In experiments on FePO4 (Pnma), the ordered moment is 4.15 μB (for Fe, at 2 K, by neutron diffraction, on a powder). With HSE06 hybrid DFT, we obtain for FePO4 [Pbca, orthorhombic] a sizes of the largest moments within atomic spheres (Fe) of 3.89 μB and a sizes of the largest moments within atomic spheres (O) of 0.11 μB.
With HSE06 hybrid DFT, we obtain for Ca2MnTa2O8 [C2/c] a sizes of the largest moments within atomic spheres (Mn) of 4.24 μB.
With HSE06 hybrid DFT, we obtain for rubidium osmium niobium oxide (RbOsNbO6) [Cm, monoclinic] a sizes of the largest moments within atomic spheres (Os) of 0.77 μB.
With HSE06 hybrid DFT, we obtain for ZrP5 [P21/m] a sizes of the largest moments within atomic spheres (Zr) of 0.25 μB.
In experiments on Nd2NiO4 (P42/ncm), the ordered moment is 1.59 μB (for Ni, at 1.5 K). With HSE06 hybrid DFT, we obtain for LTO Nd2NiO4 (remark: 4f moments left out) a sizes of the largest moments within atomic spheres (Ni) of 1.63 μB.
With HSE06 hybrid DFT, we obtain for Ba2NdWO6 [C2/m] (remark: 4f moments left out) a sizes of the largest moments within atomic spheres (W) of 0.40 μB.
Calculations on manganese aluminum iodide (MnAl2I8) [C2/m, monoclinic] with HSE06 hybrid DFT yield a sizes of the largest moments within atomic spheres (Mn) of 4.62 μB.
Calculations on rubidium bismuth cobalt fluoride (RbBiCoF6) [P3, trigonal] with HSE06 hybrid DFT yield a sizes of the largest moments within atomic spheres (Co) of 2.65 μB.
Calculations on cesium nickel gold oxide (Cs2NiAuO4) [Fdd2, orthorhombic] with HSE06 hybrid DFT yield a sizes of the largest moments within atomic spheres (Ni) of 0.79 μB and a sizes of the largest moments within atomic spheres (O) of 0.11 μB.
Calculations on Cu3BrF4 [C2/c, monoclinic] with HSE06 hybrid DFT yield a sizes of the largest moments within atomic spheres (Cu) of 0.71 μB.
With HSE06 hybrid DFT, we obtain for thallium manganese vanadium bromide (TlMnVBr6) [C2, monoclinic] a sizes of the largest moments within atomic spheres (Mn) of 4.55 μB and a sizes of the largest moments within atomic spheres (V) of 1.85 μB.
Calculations on TlRu(SO4)2 [R-3] with HSE06 hybrid DFT yield a sizes of the largest moments within atomic spheres (Ru) of 0.66 μB.
With HSE06 hybrid DFT, we obtain for yttrium palladium silicide (Y2PdSi2) [C2/m, monoclinic] a sizes of the largest moments within atomic spheres (Y) of 0.17 μB.
With HSE06 hybrid DFT, we obtain for rubidium copper nickel fluoride (Rb3Cu2NiF9) [P-3m1, trigonal] a sizes of the largest moments within atomic spheres (Ni) of 1.75 μB and a sizes of the largest moments within atomic spheres (Cu) of 0.85 μB.
With HSE06 hybrid DFT, we obtain for lithium bismuth iridium oxide (LiBi2IrO6) [P21/c, monoclinic] a sizes of the largest moments within atomic spheres (Ir) of 0.79 μB and a sizes of the largest moments within atomic spheres (O) of 0.25 μB.
With HSE06 hybrid DFT, we obtain for RbMnBrCl2 [R-3m] a sizes of the largest moments within atomic spheres (Mn) of 4.47 μB.
Calculations on strontium osmium nitride (Sr3OsN3) [P63/m, hexagonal] with HSE06 hybrid DFT yield a sizes of the largest moments within atomic spheres (Os) of 0.61 μB and a sizes of the largest moments within atomic spheres (N) of 0.17 μB.
With HSE06 hybrid DFT, we obtain for manganese uranium iodide (MnUI6) [P-31m, trigonal] a sizes of the largest moments within atomic spheres (Mn) of 4.61 μB and a sizes of the largest moments within atomic spheres (U) of 2.00 μB.
Calculations on TiOF [P2/m] with HSE06 hybrid DFT yield a sizes of the largest moments within atomic spheres (Ti) of 0.62 μB.
With HSE06 hybrid DFT, we obtain for FeI2Br [Imm2] a sizes of the largest moments within atomic spheres (Fe) of 3.84 μB, a sizes of the largest moments within atomic spheres (I) of 0.20 μB and a sizes of the largest moments within atomic spheres (Br) of 0.18 μB.
With HSE06 hybrid DFT, we obtain for cesium thallium manganese chloride (CsTl2MnCl5) [I4/mcm, tetragonal] a sizes of the largest moments within atomic spheres (Mn) of 4.32 μB.
Calculations on AgMgVCl6 [P-31c] with HSE06 hybrid DFT yield a sizes of the largest moments within atomic spheres (V) of 1.76 μB.
With HSE06 hybrid DFT, we obtain for Ra3Ni2H12 [P-3m1] a sizes of the largest moments within atomic spheres (Ni) of 0.51 μB.
Calculations on lanthanum nickel rhodium oxide (La2NiRhO6) [P21/c, monoclinic] with HSE06 hybrid DFT yield a sizes of the largest moments within atomic spheres (Ni) of 1.68 μB and a sizes of the largest moments within atomic spheres (Rh) of 0.56 μB.
Calculations on Cu2AuBr4 [P-42m] with HSE06 hybrid DFT yield a sizes of the largest moments within atomic spheres (Cu) of 0.26 μB.
Calculations on magnesium manganese iron oxide (MgMn5FeO12) [P1, triclinic] with HSE06 hybrid DFT yield a sizes of the largest moments within atomic spheres (Fe) of 3.98 μB, a sizes of the largest moments within atomic spheres (Mn) of 3.31 μB and a sizes of the largest moments within atomic spheres (O) of 0.13 μB.
With HSE06 hybrid DFT, we obtain for indium aluminum telluride (InAl4Te7) [Pmn21, orthorhombic] a sizes of the largest moments within atomic spheres (In) of 0.21 μB.
Calculations on MgCoCr4O8 [I-4m2] with HSE06 hybrid DFT yield a sizes of the largest moments within atomic spheres (Co) of 2.51 μB and a sizes of the largest moments within atomic spheres (Cr) of 2.47 μB.
With HSE06 hybrid DFT, we obtain for KCoSbF6 [P3, trigonal] a sizes of the largest moments within atomic spheres (Co) of 2.62 μB.
Calculations on silver rhodium fluoride (Ag2RhF8) [C2/m, monoclinic] with HSE06 hybrid DFT yield a sizes of the largest moments within atomic spheres (Rh) of 0.63 μB, a sizes of the largest moments within atomic spheres (Ag) of 0.60 μB and a sizes of the largest moments within atomic spheres (F) of 0.13 μB.
With HSE06 hybrid DFT, we obtain for Lu6IO12 [R-3, rhombohedral] a sizes of the largest moments within atomic spheres (O) of 0.13 μB and a sizes of the largest moments within atomic spheres (I) of 0.11 μB.
With HSE06 hybrid DFT, we obtain for neodymium molybdenum oxide (Nd3MoO7) [P212121, orthorhombic] (remark: 4f moments left out) a sizes of the largest moments within atomic spheres (Mo) of 0.47 μB.